Computed values

Ra2BiTaO6 (Fm-3m)
functional: HSE06
calculated direct band gap: 3.77 eV
ρ: 9.59 g/cm^3
formation energy ΔEcp relative to the most competing phases: 7 meV atom⁻¹

LiCaSb (Pnma)
functional: HSE06
calculated direct band gap: 1.22 eV

NaPb2SbTe4 (C2/m)
functional: HSE06
calculated direct band gap: 1.05 eV

SnO (P21/c)
functional: HSE06
calculated direct band gap: 1.94 eV
measured: SnO (P4/nmm): smallest direct gap = 2.27 eV

Cs2AgRhCl6 (Fm-3m)
functional: HSE06
calculated direct band gap: 2.28 eV

RbGe3AsS5 (C2)
functional: HSE06
calculated direct band gap: 2.02 eV

KMnSe2 (C2/c)
functional: PBE
calculated direct band gap: 0.29 eV

Bi2O2Se (I4/mmm)
functional: HSE06
calculated direct band gap: 2.20 eV

α-TiNBr
functional: HSE06
calculated direct band gap: 1.57 eV

RbTlCl2 (Fm-3m)
functional: HSEsol
calculated direct band gap: 5.14 eV
calculated Eg (with SOC): 4.40 eV
ρ: 5.32 g/cm^3
formation energy ΔEcp relative to the most competing phases: 29 meV atom⁻¹

Li3Ti3Cl14 (P1)
functional: r2SCAN+rVV10
calculated direct band gap: 0.39 eV

HfGeTe4 (Cmc21)
functional: HSE06
calculated direct band gap: 0.77 eV

CuMnOF2 (C2)
functional: r2SCAN+rVV10
calculated direct band gap: 0.19 eV

NaBiS2 (R-3m)
functional: HSE06
calculated direct band gap: 2.25 eV
measured: NaBiS2 (alloy, Fm-3m): band gap = 1.4 eV (nanostructure, optical absorption)

ordered Ga0.5Al0.5N (P3m1)
functional: HSE06
calculated direct band gap: 3.92 eV

Cs3YF6 (Fm-3m)
functional: HSE06
calculated direct band gap: 7.88 eV

CsTl2TaTe4 (I-42m)
functional: HSE06
calculated direct band gap: 2.42 eV

HgCl2 (Pnma)
functional: HSE06
calculated direct band gap: 4.13 eV
measured: band gap = 4.4 eV

NaZn4AsTe3 (P63mc)
functional: HSE06+D3
calculated direct band gap: 2.10 eV
calculated Eg (with SOC): 1.85 eV
ρ: 5.58 g/cm^3
formation energy ΔEcp relative to the most competing phases: 32 meV atom⁻¹

LiBO2 (P41212)
functional: HSE06
calculated direct band gap: 9.61 eV
measured: LiBO2 (P21/c): optical gap = 7.56 eV (vacuum-UV transmission cutoff)

NaCl-type NaI
functional: r2SCAN+rVV10
calculated direct band gap: 4.46 eV
measured: band gap = 5.9 eV (rock salt, mostly low-temperature values)

LaCeTeF4 (R3m)
functional: HSE06
calculated direct band gap: 3.02 eV
ρ: 6.42 g/cm^3

BaSiOTeSe (P212121)
functional: HSE06+D3
calculated direct band gap: 2.94 eV
ρ: 5.10 g/cm^3
formation energy ΔEcp relative to the most competing phases: 23 meV atom⁻¹

Li2TiN2 (C2/c)
functional: HSE06
calculated direct band gap: 2.57 eV
ρ: 3.42 g/cm^3
formation energy ΔEcp relative to the most competing phases: 17 meV atom⁻¹